First-principles data

Within PBEsol+DMFT at 600 K with a fixed double counting, V2H (C2/m) is found to have a magnetic-ion contribution to the states at the poorer edge of the DMFT gap (0 if there is no gap or a wide band sets it) of 0.0 % and an electronic heat capacity coefficient by DMFT of 6.6 mJ/(mol K²). Measurements on VH0.5 (alloy) find a Sommerfeld coefficient of 4.54 mJ/(mol K²). GeSi2 (Cmc21) (temperature: 300) was studied in self-consistent phonons (a learned potential corrected by r2SCAN, on DFT's structure as the potential relaxed it when warm), where its vibrational entropy at 300 K from SCPH with an r2SCAN-corrected machine-learning potential equals 68.4 J/(mol K), its temperature above which the structure is dynamically stable by SCPH with a machine-learning potential corrected to r2SCAN equals 0.0 K and its σ^A (300 K, SCPH, r2SCAN-corrected MLIP, no zero-point motion) equals 0.14. CsCl-type LiAg (Pm-3m) was studied in PBEsol, where its average linear thermal expansion coefficient at 300 K equals 30.64 ×10⁻⁶ K⁻¹, its macroscopic Grüneisen parameter at 300 K equals 1.918, its constant-pressure heat capacity (Cp) at 300 K equals 47.18 J/(mol K) and its entropy S at T = 298.15 K equals 66.84 J/(mol K). Within PBEsol, α-Sr is found to have an average linear thermal expansion coefficient at 300 K of 21.44 ×10⁻⁶ K⁻¹, a macroscopic Grüneisen parameter at 300 K of 1.017, a constant-pressure heat capacity (Cp) at 300 K of 25.16 J/(mol K) and an entropy S at T = 298.15 K of 52.65 J/(mol K). When Sr (Fm-3m) is measured, the linear thermal expansion coefficient is 23 10⁻⁶/K (fcc, 293 K), the Grüneisen parameter is 0.9, the heat capacity is 26.4 J/(mol K) (α, 300 K) and the standard entropy is 55 J/(mol K) (298.15 K, evaluated compilation).